DFT results

* In12Pd7Sr2 (space group P-6): r²SCAN Sr 4d partial density of states at the Fermi level per eV per Sr atom 0.32, Pd 4d partial density of states at the Fermi level per eV per Pd atom 0.17, In 5s partial density of states at the Fermi level per eV per In atom 0.052, In 5p partial density of states at the Fermi level per eV per In atom 0.37
* TlKO (space group C2/m), -0.8% uniaxial deformation along [100]: HSE06 calculated min. direct gap 2.583 eV
* PuMgSr2S5 (space group Cmc21): r²SCAN plutonium site moment 4.02 Bohr magnetons
* KCoSe2 (space group R3m): LDA softest optical mode frequency at q = 0 (negative if unstable) 108.8 cm^-1
* Na2Se3 (space group Pnma), As on Se's site, site 4c at 0.38 0.25 0.2: r2SCAN with HSE06 band edges PL band width W(300 K) for hole capture by the -1 state 0.32 eV
* CaLiCl3 (space group R3c): GGA-PBEsol atomic volume 22.6 Å³/atom
* CeEu2B2N4 (space group Immm): r²SCAN formation enthalpy -1.35 eV per atom
* MgAlCrS4 (space group Imma): r²SCAN CBM effective mass 0.84 m₀
* Cu3SbS4 (space group P-43m), -2.4% uniaxial deformation along [111]: HSE06 atomic volume 19.4 Å³/atom; vs expt.: unstrained Cu3SbS4 (I-42m): volume = 19.55 Å³/atom (diffraction)
* CoFeScSi2 (space group I-4m2): r²SCAN DOS at EF 0.43 per eV per atom
* Ga2AuSc2 (space group P4/mbm): r²SCAN calculated band gap including spin-orbit coupling 0.00 eV
* FeZr4 (space group I4/m): r2SCAN + SOC magneto-crystalline anisotropy energy density K_MCA -0.13 MJ/m³, magnetic anisotropy energy (MAE) -0.083 meV per magnetic atom